compound  space group  system  method  remark  result  experiment
C14H14Cl2CuN2O  P2_1  -  r2SCAN+rVV10  -  E_above_hull 173 meV/atom; cohesive energy (E_coh) 4.91 eV atom⁻¹; crystal density 1.73 g/cm^3  -
NbCoNiRh  Pmmm  -  r2SCAN meta-GGA  -  volume magnetization μ0M 0.19 T; electron spin polarisation at εF -75 %  -
zircon-type ScAsO4  -  antisite As on the Sc sublattice (As_Sc)  r2SCAN with HSE06 band edges  further charges may be stable  zero-phonon energy for electron capture at a centre of charge +1 4.50 eV; Franck–Condon relaxation energy on electron trapping by the +1 charge state 0.77 eV; average phonon energy for electron capture in charge state +1 83 meV; photoluminescence peak energy for radiative recombination of a conduction-band electron with the defect in charge state +1 3.72 eV  -
BiIn2Sb3Te9  Cm  -  BEEF-vdW  doubtful: it includes the strain energy of another functional's geometry  formation energy from the elements -0.15 eV atom⁻¹  -
Hf3Ti2Al3  P6_3/mcm  -  r2SCAN meta-GGA  -  shear modulus 75 GPa; Young's modulus 187 GPa  -
K2Zn3Cl8  C2/m  -  HSE06 hybrid DFT  -  calculated bandgap 5.69 eV  -
Sc6BiSe3  P21/m  (100) surface, 10.0 Å film  HSE06 hybrid DFT  doubtful: it includes the strain energy of another functional's geometry  surface energy γ 0.89 J/m²  -
BaP3  C2/m  -  r2SCAN meta-GGA  -  main component Vzz of the EFG tensor at Ba -6.30 ×10²¹ V/m²; asymmetry parameter η of the Ba EFG tensor 0.17; Ba quadrupolar coupling constant CQ (absolute value) 35.9 MHz; maximum barium nuclear quadrupole resonance (NQR) frequency 18.1 MHz  -
Tl3Si26  P-3m1  -  GGA-PBEsol  -  volume per atom 21.2 A^3/atom  -
m-HfO2  -  defect pair of the N interstitial and F replacing O (N_i–F_O)  HSE06 hybrid DFT  F_O–N_i(-2) can rearrange into a lower defect; F_O–N_i can rearrange into a lower defect  trap level Et − Ev (0/2-) 3.30 eV; trap depth Ec − Et (0/2-) 2.38 eV  -
BaSr3Ni  Pm-3m  -  r2SCAN meta-GGA  -  plasma frequency ωp 2.63 eV; RMS Fermi velocity 4.24 ×10⁵ m/s; electrical resistivity times electron MFP 31.6 ×10⁻¹⁶ Ω m²; spin polarization of the current -34 %  -
grumiplucite (Bi2HgS4)  -  -  G0W0 from r2SCAN (with r2SCAN's spin-orbit coupling added)  -  calculated ΔEg (direct minus fundamental, SOC-corrected G0W0) 0.00 eV  -
Cu2InBS4  I-4  -  r2SCAN meta-GGA  -  second-order elastic constant C11 126 GPa; second-order elastic constant C12 69.1 GPa; second-order elastic constant C13 77.1 GPa; second-order elastic constant C33 133 GPa; second-order elastic constant C44 51.0 GPa; second-order elastic constant C66 49.0 GPa  -
K2NiF4-type Rb2ZnF4  -  -  HSE06 hybrid DFT  -  calculated direct gap Eg^dir 7.95 eV; calculated E_gap with SO coupling 6.80 eV  -
monoclinic ZnAs2  -  P replacing As (P_As), crystallographic site 4e at (0.07, 0.74, 0.89), synthesis conditions most favoring the defect  r2SCAN with HSE06 band edges  -  formation energy for EF in the middle of the band gap 0.00 eV  -
MnPd5Pt6  Immm  -  r2SCAN meta-GGA  -  Bader volume averaged over Mn sites 9.7 Å3; Bader volume averaged over Pd sites 14.1 Å3; Bader volume averaged over Pt sites 16.7 Å3  -
amorphous Si0.63Ca0.25B0.12O0.535N0.77  -  -  r2SCAN meta-GGA  a learned potential made the glass  static dielectric constant 9.054  -
NbCrCo  Imma  -  PET-OMat-S (machine-learned potential)  -  lowest zone-center optical phonon frequency (negative if imaginary) 116.4 cm⁻¹  -
TaN deposited on O-terminated diamond(001)  -  -  r2SCAN with HSE06 band edges  this method failed its lab check  φBn 3.10 eV; φBp 2.20 eV  -
D022 VNi3  I4/mmm  -  r2SCAN meta-GGA  -  volume per atom 10.9 A^3/atom  volume 11.31 Å³/atom (diffraction)
Ti2VC3  Immm  (103)-oriented surface  r2SCAN meta-GGA  -  surface energy γ 1.54 J/m²  -
Tl3AsSe3  R3m  -  r2SCAN+rVV10  -  crystal density 7.63 g/cm^3; energy relative to the most stable decomposition products -24 meV/atom; cohesive energy (E_coh) 2.97 eV atom⁻¹  density 7.7 g/cm³
Cu2MgSiTe4  I-42m  antisite Si on the Mg sublattice (Si_Mg)  r2SCAN+rVV10 with HSE06 band edges  further charges may be stable  trap level Et − Ev (2+/+) 0.40 eV; trap depth Ec − Et (2+/+) 1.16 eV; trap level Et − Ev (+/0) 0.65 eV; trap depth Ec − Et (+/0) 0.92 eV  -
MgRu2Sb2  I4/mmm  -  r2SCAN meta-GGA  -  n(Ru 4d) per atom summed over filled states 7.7; Ru 4d-band center vs. EF (occupied states) -2.30 eV; n(Sb 5s) per atom summed over filled states 1.6; Sb 5s-band center vs. EF (occupied states) -10.41 eV; n(Sb 5p) per atom summed over filled states 3.4; Sb 5p-band center vs. EF (occupied states) -4.30 eV  -